Reported measurements

LaNi2Si (SrCu2Ga type, rhombohedral, R-3m, hexagonal axes, 12 atoms per cell, single crystal, 300 K, hexagonal setting, single-crystal XRD) | experimental | conventional cell volume 211.5 Å³, or 17.63 Å³ per atom